First-principles data

| compound | symmetry | system | functional | remark | result | experiment |
|---|---|---|---|---|---|---|
| C15 Laves phase BaRh$_{2}$ | - | - | r2SCAN | - | density 9.391 g/cc; avg. NN distance r$_{NN}$ 2.938 Å; lattice parameter along the a axis 7.859 Å; mean bond length between the Ba site and its 16 nearest neighbours 3.294 Å | a = 7.872 Å (powder) |
| YBF | R-3m | - | r2SCAN+rVV10 | - | E$_{p}$,mid/E$_{p}$,max of the three principal plasma energies 1 | - |
| tungsten(IV) selenide | - | nanosheet, two layers, turned 180°, Se over Se | PBE+D3(BJ) | - | conduction band minimum below the vacuum level 3.60 eV | - |
| cubic caesium auride | Pm$\bar{3}$m | - | r2SCAN | - | VRH shear modulus G 8.12 GPa; E$_{Hill}$ 20.41 GPa; elastic constant C$_{11}$ 22.35 GPa; elastic constant C$_{12}$ 9.72 GPa; elastic constant C$_{44}$ 9.61 GPa | - |
| rhombohedral potassium chromium disulfide | R$\bar{3}$m | - | G0W0 from HSE06 | - | G0W0/HSE06 lowest spin-allowed direct bandgap 3.61 eV; CBM exchange splitting (G0W0, HSE06 starting point) 0.26 eV; G0W0 quasiparticle band gap with an HSE06 starting point 3.38 eV; exchange splitting of the valence band maximum from G0W0 on top of HSE06 0.17 eV | - |
| rhombohedral AlBNAs | R3m | - | PBE+rVV10L | - | bulk modulus B$_{0}$ 147 GPa | - |
| tetragonal diplatinum silicide | - | - | r2SCAN | - | lowest optical-branch frequency at the BZ center (negative for an imaginary mode) 136.4 cm^-1 | - |
| cubic CaIrP | P2$_{1}$3 | - | anisotropic Eliashberg theory in PBEsol | - | superconducting critical temperature T$_{c}$ (anisotropic Migdal–Eliashberg) 0.0 K | - |
| tetragonal vanadium diantimonide | I4/mcm | - | PBEsol | - | cell volume per atom 19.5 Å³/atom | volume 20.18 Å³/atom (293 K, diffraction) |
| rhombohedral MnV$_{2}$O$_{7}$ | R$\bar{3}$m | - | r2SCAN+U | - | formation energy -2.12 eV atom⁻¹ | - |
| SrGeTeO6 | P312 | - | HSE06 | - | total magnetic moment per atom 0.00 Bohr magnetons per atom | - |
| trigonal TaNbN$_{2}$ | P$\bar{3}$m1 | - | AM05 | doubtful: it includes the strain energy of another functional's geometry | formation energy -1.21 eV atom⁻¹ | - |
| monoclinic Al$_{6}$P$_{2}$As$_{3}$Sb | Cm | +0.8% uniaxial strain along [001] | PBE+D3(BJ) | - | harmonic average of the effective mass of holes over crystal directions 0.287 m0 | - |
| orthorhombic TaSbO$_{4}$F$_{2}$ | Imma | - | r2SCAN | - | density 4.68 g/cc; energy relative to the most stable decomposition products 97 meV/atom; cohesive energy (E$_{coh}$) 5.36 eV atom⁻¹ | - |
| cubic V$_{6}$PdHg | Pm$\bar{3}$ | double counting: fixed, kelvin: 600 | PBEsol+DMFT at 600 K with a fixed double counting | - | share of the density of states projected onto magnetic ions at the poorer gap edge in dynamical mean-field theory (0 if there is no gap or a wide band sets it) 0.0 % | - |
| tetragonal silver aluminium telluride | P4$_{1}$2$_{1}$2 | - | HSE06 | - | calculated smallest direct band-gap energy E$_{g}$,dir 2.12 eV | AgAlTe2 (I-42d): band gap 2.27 eV (300 K, room-temperature measurement quoted from Tell et al.) |